Simulation summary

## ScThSi (I4/mmm, #139)
DFT-r2SCAN results
shear elastic modulus: 44.8 GPa
Young's modulus (Y): 114 GPa

## BaCdSn (P63/mmc)
DFT-r2SCAN results
shear elastic modulus: 26.1 GPa
Young's modulus (Y): 63 GPa

## Mg3Tm2S5 (R-3m, #166)
DFT-PBE results
shear elastic modulus: 48 GPa
Young's modulus (Y): 121 GPa

## Ag2Tl2TeS (P21/m, #11)
r2SCAN+rVV10 results
shear elastic modulus: 13 GPa
Young's modulus (Y): 36 GPa

## Ti2AcSrO6 (Fm-3m, #225)
r2SCAN+U results
shear elastic modulus: 100 GPa
Young's modulus (Y): 255 GPa

## TiBF (Cmcm, #63)
DFT-PBE results
shear elastic modulus: 121 GPa
Young's modulus (Y): 296 GPa

## FrUTaO6 (P4122)
DFT-r2SCAN results
shear elastic modulus: 62 GPa
Young's modulus (Y): 153 GPa

## B-Nb2O5 (C2/c, #15)
DFT-PBE results
shear elastic modulus: 56.3 GPa
Young's modulus (Y): 144 GPa
measured: Nb2O5 (P2/m): shear modulus 58.5 GPa (polycrystal, 295 K, sonic resonance); Nb2O5 (phase not stated): Young's modulus 180 GPa (298 K)

## Ru2LaAs2 (I4/mmm, #139)
r2SCAN+rVV10 results
shear elastic modulus: 59 GPa
Young's modulus (Y): 150 GPa

## Ti3O4F4 (C2, #5)
r2SCAN+rVV10 results
shear elastic modulus: 55 GPa
Young's modulus (Y): 136 GPa

## TaKN2 (P4/nmm, #129)
DFT-r2SCAN results
shear elastic modulus: 41 GPa
Young's modulus (Y): 104 GPa

## Gd2Ni17 (R-3m)
DFT-r2SCAN results
shear elastic modulus: 85 GPa
Young's modulus (Y): 220 GPa

## double perovskite UZnBa2O6
DFT-r2SCAN results
shear elastic modulus: 50 GPa
Young's modulus (Y): 133 GPa

## Hf2MnMgN4 (I-4m2, #119)
DFT-r2SCAN results
shear elastic modulus: 144 GPa
Young's modulus (Y): 346 GPa

## Pt4BaSe6 (C2/m, #12)
DFT-r2SCAN results
shear elastic modulus: 19 GPa
Young's modulus (Y): 50 GPa

## ScMgS2 (R-3m, #166)
DFT-r2SCAN results
shear elastic modulus: 59 GPa
Young's modulus (Y): 146 GPa